First-principles data

Task: estimate the r2SCAN result for MgRh3In2 in P4/mmm.
Answer: density of electronic states at εF 0.23 per eV per atom

Task: estimate the Stillinger-Weber (force field) result for Cd4HgTe5 in I-4m2 (remark: without LO-TO splitting).
Answer: maximum zone-center phonon frequency (no LO-TO splitting) 202 cm-1

Task: estimate the r2SCAN result for a (110)-oriented Hf₅Mn₄Ru surface in P4/mmm, tetragonal (6.7 Å film).
Answer: average DOS within approximately ±0.2 eV of the Fermi level 0.903 states/eV per atom, spin polarization around the Fermi energy -44.31 % and max. atomic spin moment ms 3.639 μB

Task: estimate the r2SCAN result for AuIrS₂ in R3̄m, rhombohedral.
Answer: stiffness coefficient c11 180 GPa, stiffness coefficient c12 72.9 GPa, stiffness coefficient c13 97.2 GPa, stiffness coefficient c33 336 GPa, stiffness coefficient c44 20.7 GPa and stiffness coefficient c14 -3.1 GPa

Q: What does r2SCAN with HSE06 band edges give for v(Cu) in LaCuS₂ in P2₁/c, monoclinic (in the growth that favours it most) (remark: further charges may be stable)?
A: The formation energy for EF in the middle of the band gap is -0.27 eV.

Q: What does r2SCAN give for ScGaAl₂ in P4/mmm, tetragonal?
A: The volume-normalized absorption cross section of a small nanosphere in water (400–700 nm) is 8.8 μm²/μm³ and the volume-normalized absorption cross section of a small nanosphere in water (700–1350 nm) is 5.1 μm²/μm³.

Q: What does r2SCAN+U give for Na₂CePuBr₈ in P2/m, monoclinic?
A: The distance to the convex hull is 29 meV atom⁻¹ and the theoretical density is 4.28 g/cc.

Task: estimate the r2SCAN result for Mn diffusing interstitially in Al₂O₃ in R3̄c, rhombohedral (corundum, singly positive) (remark: At the highest saddle the closed shell isn't the lowest electronic state; If the spin changes on the way, to 4 unpaired electrons, the barrier in r2SCAN could be as low as 2.69 eV; If the spin changes on the way, to 4 unpaired electrons, the barrier in HSE06 could be as low as 2.47 eV; If the spin changes on the way, to 2 unpaired electrons, the barrier in r2SCAN in the smaller cell could be as low as 3.43 eV).
Answer: migration barrier in the (0 0 1) plane 4.37 eV and activation barrier for 3D migration (upper bound) 4.53 eV

Q: What does r2SCAN give for SrCa₂Ga₃ in Cmmm, orthorhombic?
A: The CIELAB lightness is 83, the CIELAB a* (+ red, − green) is 7, the b* is 7 and the C* is 10.

Q: What does a dielectric-dependent hybrid + SOC give for SrTiO3/NaTa0.25Nb0.75O3 on SrTiO3(001)?
A: The valence band offset ΔEv (positive if lower in the second layer) is 0.430 eV, the calculated bandgap of the first layer is 3.447 eV and the calculated bandgap of the second layer is 3.614 eV.

Q: What does r2SCAN give for Mg6CrS8 in Fm-3m?
A: The stiffness coefficient c11 is 136 GPa, the stiffness coefficient c12 is 38.7 GPa and the stiffness coefficient c44 is 15.9 GPa.

Task: estimate the r2SCAN+rVV10 result for PbInSe₂ in Cm, monoclinic.
Answer: distance to the convex hull 46 meV atom⁻¹, cohesive energy 3.40 eV/atom, theoretical density 6.79 g/cc and SOC-corrected formation energy -0.572 eV/atom

Experiment gives CClN (Pmmn) at ambient pressure a volume of 21.63 Å³/atom (diffraction).
Q: What does HSE06+D3 give for CClN in Pmmn, orthorhombic (at 1.5 GPa)?
A: The atomic volume is 18.4 Å³ per atom.

Task: estimate the r2SCAN result for Gd2Mn2C3 in C2/m.
Answer: K0 132 GPa

Q: What does r2SCAN give for NdYSc₂O₆ in P4₂/nmc, tetragonal?
A: The theoretical density is 5.46 g/cc.

Task: estimate the r2SCAN result for V₃Mo₂Al in P4/mmm, tetragonal.
Answer: calculated electronic band gap 0.00 eV

Q: What does r2SCAN+rVV10 give for Rb₂CoS₂ in Ibam, orthorhombic?
A: The Co quadrupolar coupling magnitude is 19.7 MHz, the highest nuclear quadrupole resonance frequency of cobalt is 4.07 MHz, the electric field gradient Vzz at S is -4.07 ×10²¹ V/m², the (Vxx − Vyy)/Vzz at the S site is 0.01, the S quadrupolar coupling magnitude is 6.83 MHz and the highest nuclear quadrupole resonance frequency of sulfur is 3.42 MHz.

Task: estimate the r2SCAN result for ZrTiSbP in P6̄m2, hexagonal.
Answer: stiffness coefficient c11 189 GPa, stiffness coefficient c12 73.0 GPa, stiffness coefficient c13 89.1 GPa, stiffness coefficient c33 203 GPa and stiffness coefficient c44 113 GPa

Q: What does r2SCAN+rVV10 with HSE06 band edges give for PtTeS on HfSSe?
A: The conduction band offset ΔEc (positive if lower in the bottom layer) is -0.426 eV.

Q: What does r2SCAN+rVV10 give for CaSb₃O₄Br₃ in I4mm, tetragonal?
A: The calculated minimum direct energy gap is 1.37 eV and the calculated fundamental gap including spin–orbit effects is 1.13 eV.

Q: What does r2SCAN give for Ca₃ScAg₄ in P4/mmm, tetragonal?
A: The ħω_p is 5.29 eV, the root-mean-square Fermi velocity is 5.68 ×10⁵ m/s, the product of resistivity and mean free path is 11.0 ×10⁻¹⁶ Ω m², the min. plasma freq. is 5.09 eV, the largest principal plasma frequency is 5.38 eV and the best-axis ρλ is 10.6 ×10⁻¹⁶ Ω m².

Q: What does r2SCAN give for Y₃Pd₄Ga₂ in C2/m, monoclinic?
A: The bare conduction-electron plasma energy Ep is 3.80 eV, the minimum Drude plasma frequency over polarization directions is 2.51 eV, the lowest-energy plasmon is 12.41 eV, the −ε′/ε″ (633 nm) is 0.62, the fraction of incident sunlight absorbed by an opaque specimen is 37 % and the visible transmittance T_vis at a film thickness of 10 nm is 39 %.

Q: What does r2SCAN give for BaAgZn₃ in Fmm2, orthorhombic?
A: The CIELAB lightness is 87, the CIELAB a* (+ red, − green) is -1, the b* is 1 and the C* is 2.

Task: estimate the r2SCAN result for Na₈Li(CN₂)₃(N₃)₃ in Pm3̄m, cubic.
Answer: shear modulus 17 GPa and E-modulus 44 GPa

Task: estimate the r2SCAN result for PtInGa3 in P21/m.
Answer: product of resistivity and electron mean free path along the least favourable axis 26.6 ×10⁻¹⁶ Ω m²

Q: What does r2SCAN-L give for NiPtF₆ in P312, trigonal (remark: doubtful: it includes the strain energy of another functional's geometry)?
A: The ΔHf is -1.67 eV/atom.

Q: What does r2SCAN give for Ga on amorphous Al2O3 (remark: a learned potential made the glass)?
A: The vacuum WF of the gate electrode with the dielectric removed is 4.217 eV and the work of adhesion Wad for rigid separation is 0.748 J/m².

Task: estimate the PBEsol result for the (10-10) surface of Ti6ZnAs2 in P-62m (11.9 Å film).
Answer: average DOS within approximately ±0.2 eV of the Fermi level 1.163 states/eV per atom

Experimentally, CaSn(BO3)2 (R-3) has a density of 4.2 g/cm³ (nordenskiöldine).
Q: What does r2SCAN give for nordenskiöldine (CaSn(BO₃)₂)?
A: The theoretical density is 4.17 g/cc, the energy relative to the most stable decomposition products is -16 meV atom⁻¹ and the cohesive energy is 6.11 eV/atom.

Task: estimate the r2SCAN result for TlCr₃Se₅ in C2/m, monoclinic.
Answer: effective mass of holes at an angle of 3° to [101̄] 2.1 m₀, hole effective mass along [010] 3.5 m₀ and mh at 24° to the (001) plane normal 3.8 m₀

Q: What does r2SCAN give for Sr₃YTi₂O₉ in P3̄m1, trigonal?
A: The average Bader volume of Sr is 17.0 Å^3, the average Bader volume of Y is 11.5 Å^3, the average Bader volume of Ti is 6.7 Å^3 and the average Bader volume of O is 14.0 Å^3.

Task: estimate the r2SCAN with HSE06 band edges result for Hᵢ in Ca₂ZnN₂ in I4/mmm, tetragonal (in the growth that favours it most).
Answer: defect formation energy at the valence band maximum (q = +1) -0.28 eV and defect formation energy at the valence band maximum (q = -1) 1.97 eV